DFT results

According to r2SCAN+D4, monosilane (SiH<sub>4</sub>) in I-42m, No. 121 has an energy of formation of 0.0 eV/atom. At the r2SCAN+U level, Rb2LiNiF6 in C2/m (remark: the magnetic order is undecided) shows a largest atomic moment of 1.75 μB, a magnetisation of 0.07 T and a lead of parallel spins over the best other order of 0.0 meV per magnetic atom. According to PET-OMat-S (machine-learned potential), zinc silicon nitride (ZnSiN<sub>2</sub>) in R-3m, No. 166 has an energy of formation of -0.4 eV/atom. According to r2SCAN+rVV10, Ba<sub>2</sub>Sc<sub>2</sub>S<sub>5</sub> in Ima2, No. 46 has a computed band gap of 1.9 eV. According to r2SCAN, delafossite CuRhO2 in R-3m has a net moment of 0.0 μB/atom. At the PBE level, ordered PbZr<sub>0.5</sub>Ti<sub>0.5</sub>O<sub>3</sub> in P4mm, No. 99 shows a lattice constant a of 5.672 Å and a lattice constant c of 4.434 Å. In experiments on unstrained NaNCO (R3m), the volume is 13.93 Å³/atom (diffraction). At the PBEsol level, NaNCO in R3m, No. 160 (+2% biaxial strain in the (0001) plane) shows a volume of 15 Å³/atom. Experiment gives SiO2 (P42/mnm) an optical gap of 8.75 eV (single crystal, 290 K, optical absorption threshold). According to HSE06@PBE, moganite (silicon dioxide) has a computed smallest direct gap of 7.974 eV.